DFT results

Calculations on rhombohedral Hf3Al4C6 [R-3m, rhombohedral] with r²SCAN yield a bulk resistivity times mean free path along the axis where the product is largest of 296 ×10⁻¹⁶ Ω m².

With r²SCAN, we obtain for YSc2PuO8 [Cmmm] an effective mass of holes in the b direction of 0.57 m_e, a c-axis hole effective mass of 2.9 m_e and a mh* along a of 21 m_e.

With PBEsol, we obtain for Hg4SSeTe2 [I-42m] (+2.4% uniaxial strain along [110], other dimensions held) a strain energy of 3.877 meV per atom and a σ (uniaxial, tension positive) of 1.675 GPa.

Calculations on tetragonal AlInAs2(001) [zincblende (100)] grown on cubic NaBr(100) with r2SCAN+rVV10 with HSE06 band edges yield a valence-band edge of AlInAs2 above that of NaBr of 2.72 eV and a conduction-band edge of AlInAs2 above that of NaBr of -1.22 eV.

With r²SCAN, we obtain for triclinic Li4HP5O15 [P-1, triclinic] an E above hull of 0.0 meV per atom, an atomisation energy per atom of 5.07 eV per atom and a volumetric mass density of 2.71 g cm⁻³.

With LDA, we obtain for a carbon-for-nitrogen substitution (site 2 of 4) in orthorhombic Ga2Al5N7 [Imm2, orthorhombic] (x_C = 7.14%) (remark: doubtful: the moment doesn't fit the electron count, so bands are partly filled on this k-mesh) a M_tot per cell of 0.871 μ_B and a maximum local spin moment of 0.256 μ_B.

With r²SCAN, we obtain for rhombohedral CoNi4 [R-3m, rhombohedral] a G of 106 GPa, a Young's modulus of 274 GPa, a Poisson ratio of 0.29, a volumetric mass density of 9.24 g cm⁻³, a bulk modulus (K) of 221 GPa and an AU of 0.97.

With r²SCAN, we obtain for orthorhombic TaPd2Cu [Pmmn, orthorhombic] a mean atomic volume of 14.6 Å³/atom.

As measured, BaNiO2 (Cmcm) has a volume of 15.58 Å³/atom (diffraction). With r2SCAN+U, we obtain for orthorhombic BaNiO2 [Cmcm, orthorhombic] an αV/3 at 300 K of 15.1 ×10⁻⁶ K⁻¹, a mean Gruneisen coefficient γ(300 K) of 1.72, an isochoric temperature derivative of pressure at 300 K of 3.7 MPa/K, a zero-point volume expansion of 0.64 % of volume, a volume V at T = 300 K of 15.96 Å³/atom and a mass density at 300 K of 5.93 g cm⁻³.

Calculations on monoclinic Sr2Ir2Sn [C2/c, monoclinic] with r²SCAN yield a bulk elastic modulus of 78 GPa.

With r²SCAN, we obtain for hexagonal TiMnC [P-62m, hexagonal] a magnetic moment of 0.00 μ_B/atom.

Calculations on rhombohedral In4AlSb5 [R3m, rhombohedral] with PET-OMAD-S (machine-learned potential) yield a mean atomic volume of 33.5 Å³/atom.

With r2SCAN with HSE06 band edges, we obtain for C on As's site in VRuAs [F-43m] (remark: further charges may be stable) an emission bandwidth at 300 K for electron capture by a center of charge 0 of 0.31 eV.

Measurements on Pb4Sb6S13 (P1) at ambient pressure find a volume of 25.01 Å³/atom (diffraction). Calculations on triclinic Pb4Sb6S13 [P1, triclinic] (P = 1.5 GPa) with rVV10 yield a mean atomic volume of 25.0 Å³/atom.

With PBEsol, we obtain for φ-AgIn2 (P = 1 GPa) a softest optical mode frequency at q = 0 (negative if unstable) of 52.95 cm-1.

Calculations on CsRbCd2P2 [P4mm] (+1.6% biaxial strain in the (001) plane, other dimensions held) with PBEsol yield a softest optical mode frequency at q = 0 (negative if unstable) of 59.66 cm-1.

With r2SCAN+rVV10, we obtain for monoclinic Sr6BiP2I3 [C2/m, monoclinic] a number of electrons in occupied 5p states per I atom of 5.7 and a mean energy of the filled iodine 5p states measured from the valence band edge of -4.42 eV.

Calculations on tetragonal Co4NiRhIr2 [P4/mmm, tetragonal] with r²SCAN yield a density of states at the Fermi level of 0.78 per eV per atom.

Calculations on Sr2WInO6 [Fm-3m] with LDA yield a calculated VBM–CBM gap of 0.00 eV.

With r2SCAN+rVV10, we obtain for the rhombohedral RbDyS2(0001)/monoclinic Y2SiO5(10-1) interface a W_sep of 0.416 J/m2, a minimum distance across the interface d_min of 2.67 Å and an interfacial dipole energy of -3.17 eV.

With PBEsol+DMFT at 600 K with a fixed double counting, paramagnetic, we obtain for Ti2Mn3Al [C2/m] (double counting: fixed, bands: pbesol, kelvin: 600) a calculated paramagnetic-phase band gap from dynamical mean-field theory of 0.0 eV, a DMFT mass enhancement of 2.00, a DMFT Sommerfeld coefficient per mole of formula units of 31.9 mJ/(mol K²), a largest long-lived local moment along one axis in paramagnetic DMFT of 1.04 μ_B and a largest DMFT instantaneous local moment m_inst along the spin quantisation axis of 2.33 μ_B.

Calculations on tetragonal Nb4MnRu3 [P4/mmm, tetragonal] with r²SCAN yield a ΔHf of -0.17 eV per atom.

With PET-OMat-S (machine-learned potential), we obtain for orthorhombic Ta4CuPtAl4 [Amm2, orthorhombic] a ΔHf of -0.34 eV per atom.

With r2SCAN+rVV10, we obtain for triclinic K2ScHBr6 [P-1, triclinic] a m*_DOS (electrons) of 10 m_e, an effective density of states in the conduction band at 300 K of 8.3e+20 cm⁻³, an energy difference between the first and second conduction bands of 0.03 eV, an effective mass of holes of 3.6 m_e, a hole DOS mass mdh of 7.3 m_e and a hole effective density of states (Nv) at 300 K of 4.9e+20 cm⁻³.